Calculated properties

| Formula | Symmetry | System | Method | Result | experimental value |
|---|---|---|---|---|---|
| Eu$_{2}$GeS$_{4}$ | P2$_{1}$, No. 4 | - | DFT-r2SCAN | density 4.87 g/cm³; energy above competing phases -9 meV/atom; cohesive energy 4.46 eV/atom | density = 4.889 g/cm³ (α, monoclinic, 298 K, calculated from X-ray cell) |
| Li2Pt | P6/mmm | - | DFT-r2SCAN | volume 13 Å³ per atom | volume = 13.46 Å³/atom (diffraction) |
| Sn$_{2}$MoS$_{2}$ | P$\bar{6}$m2, No. 187 | - | r2SCAN+rVV10 | energy of formation -0.5 eV per atom | - |
| orthorhombic GeSe | - | nanosheet, layer count 3 | rev-vdW-DF2 | cleavage energy 0.5 J/m² | - |
| MoAl3 | Pm-3m | - | DFT-PBEsol | density of states within about 0.2 eV of the Fermi level 0.782 states/eV per atom; mean Fermi velocity 3.903 10⁵ m/s; spin polarisation near the Fermi level 37.86 %; largest spin moment on one atom 0.600 μB; Drude plasma energy (mean over directions) 5.615 eV; resistivity times mean free path, ρλ (mean over directions) 8.290 10⁻¹⁶ Ω m² | - |
| Na$_{2}$Mg(CO$_{3}$)$_{2}$ | R$\bar{3}$, No. 148 | - | r2SCAN, of the electrons alone, at long wavelengths | refractive index 1.553; birefringence 0.149 | refractive index = 1.605 (at 589 nm, in the basal plane) |
| hexagonal Li3Sb | P63/mmc | - | PET-OMAD-S (machine-learned potential) | elastic constant C44 14.16 GPa; Poisson's ratio (Hill average) 0.182; longitudinal speed of sound in a polycrystal 4.395 km/s; transverse speed of sound in a polycrystal 2.740 km/s; elastic Debye temperature 335.5 K | - |
| high-temperature hexagonal BaAl$_{2}$O$_{4}$ | - | - | DFT-r2SCAN | density 4.07 g/cm³; energy above competing phases -20 meV/atom; cohesive energy 6.26 eV/atom | BaAl2O4 (P63): density = 3.99 g/cm³ |